GGA-PBEsol run on CsCl-type LaMg finished: EPC constant λ = 0.495, mean free path of electrons at 300 K = 3.758 nm
r2SCAN meta-GGA run on NbW [Pm-3m] finished: EPC constant λ = 0.278, mean free path of electrons at 300 K = 15.59 nm
GGA-PBEsol run on TaW7 [No. 229] (remark: doubtful) finished: EPC constant λ = 0.212
GGA-PBEsol run on B2 CoAl [Pm-3m] finished: EPC constant λ = 0.064, mean free path of electrons at 300 K = 63.93 nm
GGA-PBEsol run on MoCo2Al [No. 123] (remark: doubtful) finished: EPC constant λ = 0.173
GGA-PBEsol run on TiNi2Al [Fm-3m] finished: EPC constant λ = 0.649, mean free path of electrons at 300 K = 2.389 nm
GGA-PBEsol run on InTe [No. 225], at 2 GPa finished: EPC constant λ = 0.551, mean free path of electrons at 300 K = 8.022 nm; vs experiment: InTe (cubic rocksalt, Fm-3m) at ambient pressure: electron–phonon coupling constant = 0.63 (by McMillan's formula, specific heat with McMillan formula)
GGA-PBEsol run on ZrNbC2 [No. 59], 2:2 superlattice finished: EPC constant λ = 0.658, mean free path of electrons at 300 K = 4.891 nm